Calculated properties

r2SCAN + SOC gives AlLa2Ni9 (Cmmm) a mL(La) with spins along the c direction of -0.002 μB.
r2SCAN with HSE06 band edges gives the ZrGe2–In2AsP (110) interface (remark: this method failed a lab check: a barrier's change between two contacts on one III–V crystal; this method failed a lab check: a barrier's change between two nitrides or other such compounds on Si or Ge) an electron Schottky barrier of -0.27 eV and a hole Schottky barrier of 1.02 eV.
the study of a defect (r2SCAN+rVV10, against HSE06's band edges) gives sodium at an interstitial site in AgGaSeTe (I212121) a mid-gap defect formation energy in the most favourable chemical-potential limit of 1.30 eV and a formation energy of the interstitial with the Fermi level at midgap, referenced to the pure element of -0.92 eV.
r2SCAN meta-GGA gives the 119Sn Mössbauer spectrum of FePtSn2Ta2 (I-42d) a tin isomer shift referenced to SnO2 or CaSnO3 of 1.36 mm/s, a Sn quadrupole splitting of 0.46 mm/s, an electric field gradient (EFG) Vzz at tin nuclei of -4.86 ×10²¹ V/m² and an EFG asymmetry parameter η at the Sn site of 0.93.
r2SCAN meta-GGA gives B_Si at the B-type NiSi2/Si(111) interface (areal density 1.95 × 10¹⁴ cm⁻²) (remark: the Fermi level reaches a band edge; a lone dopant may differ; an idealized interface; this method failed its lab check) an n-type SBH of 0.78 eV and a barrier height for hole injection from the contact of 0.00 eV.
r2SCAN meta-GGA gives CuLa2Si2Zn (P-6m2) a B0 of 83 GPa.
r2SCAN, against HSE06's band edges gives tellurium at the iodine position in Al2I3P (I-42d) a donor level below the CBM of 2.64 eV, an acceptor level position above Ev of 1.03 eV, a trap depth of the deepest defect level, relative to the nearest band edge of 1.03 eV, an acceptor-related emission peak energy of 1.44 eV and a defect capture barrier Eb (classical) of 1.35 eV.
r2SCAN meta-GGA predicts that half-Heusler HfPtSn (remark: signs depend on the cell's orientation) has an EO coefficient r41 of 0.51 pm/V.
r2SCAN+rVV10 gives hexagonal NbAu2 (10-10) on top of orthorhombic GeSe (100) (remark: this method failed a lab check: work of separation) a work per unit area to separate the interface into two free surfaces of 2.63 J/m^2.
r2SCAN meta-GGA gives CdIn6Y3Zn2 (C2/m) (under uniaxial strain of +1% in the [010] direction) a lowest Γ-point phonon frequency excluding acoustic modes (imaginary reported as negative) of 44.08 cm^-1.
r2SCAN meta-GGA predicts that the (001) surface plane of CsGe4Li12Na3O16 (I4/m) has a surface IP of 5.23 eV.
r2SCAN meta-GGA gives RhZn4Zr (F-43m) a magnetisation μ0M of 0.13 T and a degree of spin polarisation at the Fermi energy of 100 %.
PBE+D3 predicts that CrB-type nickel monoboride has a formation energy per atom of -0.28 eV atom⁻¹. In the lab, it shows a formation enthalpy of -46 kJ/mol (quoted from thermochemical reference data).
r2SCAN with HSE06 band edges predicts that hydrogen at an interstitial site in berlinite-type gallium phosphate (under the most favorable growth conditions for the defect) has a defect formation energy ΔHD,q (q = +1, EF = EV) of -2.18 eV and a defect formation energy ΔHD,q (q = -1, EF = EV) of 6.72 eV.
r2SCAN meta-GGA predicts that CuO24P6Sb3 (R3) has an electric field gradient (EFG) Vzz at copper nuclei of -0.155 ×10²¹ V/m², an EFG asymmetry parameter η at the Cu site of 0.00, a size of the Cu NMR quadrupolar coupling CQ of 0.827 MHz and a highest pure quadrupole resonance frequency of copper of 0.413 MHz.
r2SCAN meta-GGA gives Al2HfO9Sr3 (P-3m1) a calculated band gap of the insulating spin channel of 5.93 eV.
HSE12s predicts that Co2O3Sr (Cmmm) (remark: doubtful: the cell isn't fully relaxed) has a calculated energy gap of 1.10 eV.
r2SCAN+rVV10 predicts that NH4BC4N4 (I41/a) has a formation energy per atom of 0.01 eV atom⁻¹.
r2SCAN+rVV10 with HSE06 band edges gives oxygen at the tellurium position in gallium(III) telluride (Cc) (4a site, fractional coordinates 0.13, 0.42, 0.36, growth limit where the defect forms most readily) a defect formation enthalpy with the Fermi energy at midgap of 1.16 eV.
r2SCAN meta-GGA gives TaRuRhGe (I-4m2) a B0 of 253 GPa.
PET-OMat-S (machine-learned potential) gives gallium at the indium position in Ag5In (P-62m) (substituted fraction x = 1/6) a substitution energy E_sub of 0.18 eV.
r2SCAN+rVV10 gives the (11-1) surface of AcNbO4 (P2/c) a surface formation energy of 0.85 J/m^2.
HSE06 + SOC gives electrons in WTe2 (P-6m2) a thermopower at 300 K for a doping level of 1e+18 cm⁻³ of -537 μV K⁻¹, a thermopower at 300 K for a doping level of 1e+19 cm⁻³ of -343 μV K⁻¹, a thermopower at 300 K for a doping level of 1e+20 cm⁻³ of -176 μV K⁻¹ and a thermopower at 300 K for a doping level of 1e+21 cm⁻³ of -62 μV K⁻¹.
r2SCAN+U gives infinite-layer LaNiO2 a Fermi-level DOS projected onto La 5d orbitals (per eV per La atom) of 0.035, a Fermi-level DOS projected onto La 4f orbitals (per eV per La atom) of 0.006, a Fermi-level DOS projected onto Ni 3d orbitals (per eV per Ni atom) of 0.35 and a Fermi-level DOS projected onto O 2p orbitals (per eV per O atom) of 0.006.